Calculated properties

r2SCAN predicts that BaPdAuIn₂ in No. 129 has an E_hull of 2 meV per atom, a cohesive energy (E_coh) of 3.55 eV atom⁻¹, a DOS(E_F) of 0.44 per eV per atom, a γ_band of 5.25 mJ/(mol K²), a theoretical density of 8.70 g/cc and a formation energy E_f calculated with spin–orbit coupling (SOC) of -0.684 eV atom⁻¹.

r2SCAN predicts that Ta₂VRu₅ in No. 55 has an E_hull of 0.0 meV per atom, a cohesive energy (E_coh) of 6.89 eV atom⁻¹, a DOS(E_F) of 0.35 per eV per atom, a γ_band of 6.72 mJ/(mol K²), a theoretical density of 13.06 g/cc and a formation energy E_f calculated with spin–orbit coupling (SOC) of -0.388 eV atom⁻¹.

r2SCAN predicts that Cu₂NiSe₂ in No. 72 has an E_hull of 86 meV per atom, a cohesive energy (E_coh) of 3.65 eV atom⁻¹, a DOS(E_F) of 0.69 per eV per atom, a γ_band of 8.15 mJ/(mol K²) and a theoretical density of 7.44 g/cc.

r2SCAN predicts that CsTlPb in No. 8 has an E_hull of 10 meV per atom, a cohesive energy (E_coh) of 2.12 eV atom⁻¹, a DOS(E_F) of 0.39 per eV per atom, a γ_band of 2.73 mJ/(mol K²), a theoretical density of 6.73 g/cc and a formation energy E_f calculated with spin–orbit coupling (SOC) of -0.310 eV atom⁻¹.

r2SCAN+rVV10 gives PtVTe₄ in No. 10 an E_hull of 84 meV per atom, a cohesive energy (E_coh) of 3.91 eV atom⁻¹, a DOS(E_F) of 0.40 per eV per atom, a γ_band of 5.58 mJ/(mol K²), a theoretical density of 8.08 g/cc and a formation energy E_f calculated with spin–orbit coupling (SOC) of -0.395 eV atom⁻¹.

r2SCAN predicts that NaTl₃Cu₄Te₂O₁₂ in No. 12 has a heat capacity C_v at 50 K of 123 J/(mol K), a heat capacity C_v at 100 K of 224 J/(mol K), a heat capacity C_v at 200 K of 365 J/(mol K), a heat capacity C_v at 298 K of 442 J/(mol K), a heat capacity C_v at 600 K of 517 J/(mol K) and a heat capacity C_v at 1000 K of 537 J/(mol K).

r2SCAN gives Na₃SnSi₃O₉F in No. 12 a vibrational entropy at 50 K of 20 J/(mol K), a vibrational entropy at 100 K of 76 J/(mol K), a vibrational entropy at 200 K of 202 J/(mol K), a vibrational entropy at 298 K of 308 J/(mol K), a vibrational entropy at 600 K of 546 J/(mol K) and a vibrational entropy at 1000 K of 746 J/(mol K).

r2SCAN predicts that RbBa₄F₁₀ in No. 139 has an E_hull of 56 meV per atom, a cohesive energy (E_coh) of 4.88 eV atom⁻¹, a DOS(E_F) of 0.33 per eV per atom, a γ_band of 11.7 mJ/(mol K²) and a theoretical density of 4.46 g/cc.

r2SCAN gives Mn₂TiGa in No. 225 an E_hull of 15 meV per atom, a cohesive energy (E_coh) of 3.77 eV atom⁻¹, a DOS(E_F) of 0.69 per eV per atom, a γ_band of 6.52 mJ/(mol K²) and a theoretical density of 6.63 g/cc.

PBEsol+DMFT predicts that Ti₄NiAu₃ in No. 123 has a coefficient of the T-linear term in the electronic heat capacity of 39.728 mJ/(mol K²).

PBEsol gives CaLaPdCu in No. 216 a softest optical mode frequency at q = 0 (negative if unstable) of 58.75 1/cm, an α_V/3 (300 K) of 14.77 ×10⁻⁶ K⁻¹, a heat-capacity-weighted average of the mode Grüneisen parameters at room temperature of 1.524, an isobaric heat capacity C_p at room temperature of 101.20 J/(mol K) and an entropy at 298.15 K of 186.16 J/(mol K).

r2SCAN+U gives MgFeGeO₄ in No. 74 a heat capacity C_v at 50 K of 9.8 J/(mol K), a heat capacity C_v at 100 K of 42.0 J/(mol K), a heat capacity C_v at 200 K of 98.7 J/(mol K), a heat capacity C_v at 298 K of 129.5 J/(mol K), a heat capacity C_v at 600 K of 160.3 J/(mol K) and a heat capacity C_v at 1000 K of 169.4 J/(mol K).

r2SCAN+rVV10 gives Cs₂SnSe₃ in No. 12 a vibrational entropy at 50 K of 77.4 J/(mol K), a vibrational entropy at 100 K of 151.8 J/(mol K), a vibrational entropy at 200 K of 244.2 J/(mol K), a vibrational entropy at 298 K of 301.2 J/(mol K), a vibrational entropy at 600 K of 404.4 J/(mol K) and a vibrational entropy at 1000 K of 480.6 J/(mol K).

r2SCAN predicts that Sc₂NbCo₅B₂ in No. 127 has an E_hull of 52 meV per atom, a cohesive energy (E_coh) of 5.44 eV atom⁻¹, a DOS(E_F) of 0.33 per eV per atom, a γ_band of 7.8 mJ/(mol K²) and a theoretical density of 7.07 g/cc.

r2SCAN predicts that Hf₂As in No. 62 has an E_hull of 37 meV per atom, a cohesive energy (E_coh) of 6.06 eV atom⁻¹, a DOS(E_F) of 0.50 per eV per atom, a γ_band of 3.51 mJ/(mol K²), a theoretical density of 12.41 g/cc and a formation energy E_f calculated with spin–orbit coupling (SOC) of -0.869 eV atom⁻¹.

r2SCAN predicts that YPd₈Zn₂ in No. 12 has an E_hull of 53 meV per atom, a cohesive energy (E_coh) of 4.16 eV atom⁻¹, a DOS(E_F) of 0.31 per eV per atom, a γ_band of 8.0 mJ/(mol K²) and a theoretical density of 10.41 g/cc.

r2SCAN predicts that Sc₅Mg₄Pd₂ in No. 55 has an E_hull of 0.0 meV per atom, a cohesive energy (E_coh) of 3.59 eV atom⁻¹, a DOS(E_F) of 0.90 per eV per atom, a γ_band of 23.2 mJ/(mol K²) and a theoretical density of 3.77 g/cc.

r2SCAN predicts that YRh₁₂B₆ in No. 166 has an E_hull of 56 meV per atom, a cohesive energy (E_coh) of 6.02 eV atom⁻¹, a DOS(E_F) of 0.73 per eV per atom, a γ_band of 32.9 mJ/(mol K²) and a theoretical density of 9.74 g/cc.

PBEsol+DMFT predicts that GeTi₃C₃Sn in No. 38 has a coefficient of the T-linear term in the electronic heat capacity of 9.096 mJ/(mol K²).

r2SCAN predicts that VMo₄Ir₅ in No. 123 has an E_hull of 30 meV per atom, a cohesive energy (E_coh) of 6.64 eV atom⁻¹, a DOS(E_F) of 0.59 per eV per atom, a γ_band of 14.0 mJ/(mol K²), a theoretical density of 15.96 g/cc and a formation energy E_f calculated with spin–orbit coupling (SOC) of -0.364 eV atom⁻¹.

r2SCAN predicts that Ru₃PdGa₄ in No. 47 has an E_hull of 2 meV per atom, a cohesive energy (E_coh) of 4.74 eV atom⁻¹, a DOS(E_F) of 0.31 per eV per atom, a γ_band of 5.84 mJ/(mol K²) and a theoretical density of 10.46 g/cc.

r2SCAN gives RhPd5Al6 in Cmmm an E_hull of 49 meV per atom, a cohesive energy (E_coh) of 4.88 eV atom⁻¹, a DOS(E_F) of 0.36 per eV per atom, a γ_band of 10.1 mJ/(mol K²) and a theoretical density of 7.85 g/cc.

r2SCAN+U predicts that MnHfSb₂O₈ in No. 65 has a vibrational entropy at 50 K of 12 J/(mol K), a vibrational entropy at 100 K of 49 J/(mol K), a vibrational entropy at 200 K of 139 J/(mol K), a vibrational entropy at 298 K of 220 J/(mol K), a vibrational entropy at 600 K of 397 J/(mol K) and a vibrational entropy at 1000 K of 542 J/(mol K).

r2SCAN gives LuBiO₄ in No. 15 a vibrational entropy at 50 K of 12.0 J/(mol K), a vibrational entropy at 100 K of 39.0 J/(mol K), a vibrational entropy at 200 K of 91.2 J/(mol K), a vibrational entropy at 298 K of 135.0 J/(mol K), a vibrational entropy at 600 K of 226.8 J/(mol K) and a vibrational entropy at 1000 K of 300.0 J/(mol K).

r2SCAN gives Ag2S in Cmcm a vibrational entropy at 50 K of 40.2 J/(mol K), a vibrational entropy at 100 K of 73.2 J/(mol K), a vibrational entropy at 200 K of 116.4 J/(mol K), a vibrational entropy at 298 K of 144.3 J/(mol K), a vibrational entropy at 600 K of 195.3 J/(mol K) and a vibrational entropy at 1000 K of 233.1 J/(mol K). When Ag2S (alpha, orthorhombic, P21/c) is measured, the standard entropy is 144.01 J/(mol K) (298 K).

r2SCAN predicts that Fe₇Ni₅P₄ in No. 1 has an E_hull of 12 meV per atom, a cohesive energy (E_coh) of 4.68 eV atom⁻¹, a DOS(E_F) of 0.53 per eV per atom, a γ_band of 19.8 mJ/(mol K²) and a theoretical density of 7.55 g/cc.

PET-OMAD-S (machine-learned potential) predicts that ordered Ge₀.₇₅Si₀.₂₅O₂ in No. 47 has a softest optical mode frequency at q = 0 (negative if unstable) of 122.5 1/cm, an α_V/3 (300 K) of 5.366 ×10⁻⁶ K⁻¹, a heat-capacity-weighted average of the mode Grüneisen parameters at room temperature of 1.215, an isobaric heat capacity C_p at room temperature of 50.40 J/(mol K) and an entropy at 298.15 K of 39.21 J/(mol K).

r2SCAN predicts that AuInGa in No. 129 has an E_hull of 16 meV per atom, a cohesive energy (E_coh) of 3.14 eV atom⁻¹, a DOS(E_F) of 0.30 per eV per atom, a γ_band of 2.10 mJ/(mol K²), a theoretical density of 9.92 g/cc and a formation energy E_f calculated with spin–orbit coupling (SOC) of -0.274 eV atom⁻¹.

r2SCAN, harmonic, at constant volume gives hexagonal La₂O₃ a molar heat capacity at constant volume at 298 K (harmonic, r²SCAN) of 107.5 J/(mol K). In experiments on it, the heat capacity is 108.8 J/(mol K) (298.15 K, evaluated compilation).

r2SCAN predicts that La3Y2Ag3 in Immm has an E_hull of 46 meV per atom, a cohesive energy (E_coh) of 3.76 eV atom⁻¹, a DOS(E_F) of 1.01 per eV per atom, a γ_band of 19.04 mJ/(mol K²) and a theoretical density of 6.57 g/cc.

PBEsol+DMFT gives an IrRh₂CoAl₄(101̄0) slab in No. 166 (slab thickness = 3.6 Å) a coefficient of the T-linear term in the electronic heat capacity of 47.344 mJ/(mol K²).

r2SCAN gives Zr4CuAl in P4/mcc an E_hull of 51 meV per atom, a cohesive energy (E_coh) of 5.26 eV atom⁻¹, a DOS(E_F) of 1.26 per eV per atom, a γ_band of 17.82 mJ/(mol K²) and a theoretical density of 6.29 g/cc.